Heat capacity at 300 K: theory against experiment

B4 ZnO
- calculated, r²SCAN: 40.2 J/(K mol ZnO)
- calculated, first-order quasi-harmonic phonons in HSE06 (with r2SCAN's k-mesh correction): 40.2 J/(K mol ZnO)
- calculated, GGA-PBEsol: 40.32 J/(K mol ZnO)
- expt.: 40.2 J/(mol K) (heat capacity, wurtzite, 298 K)
- expt.: 40.25 J/(mol K) (heat capacity, zincite, 298 K)

α-La
- calculated, GGA-PBEsol: 25.84 J/(K mol La)
- expt.: 26.4 J/(mol K) (heat capacity, 300 K)
- expt.: 27.8 J/(mol K) (heat capacity, A3 (hexagonal), 298 K)
- expt.: 27.9 J/(mol K) (heat capacity, hexagonal, 293 K)

FeB-type MnB (Pnma)
- calculated, r2SCAN, quasi-harmonic to first order, at constant pressure, with the electrons' part, if any: 35.6 J/(K mol MnB)
- calculated, r²SCAN: 35.6 J/(K mol MnB)
- expt.: 35.8 J/(mol K) (heat capacity, orthorhombic, 298.15 K)

BaCeO3 (Pnma)
- calculated, r2SCAN, quasi-harmonic to first order, at constant pressure, with the electrons' part, if any: 112 J/(K mol BaCeO3)
- expt.: 114.8 J/(mol K) (heat capacity, polycrystal, 298.15 K, adiabatic calorimetry)